Calculated properties

Crystal	Symmetry	Theory	Spin moment of Co [μB]	expt.
CoPS3	C2/m	optB88-vdW	0.75	ordered moment = 3.4 μB (monoclinic layered van der Waals, for Co, neutron diffraction)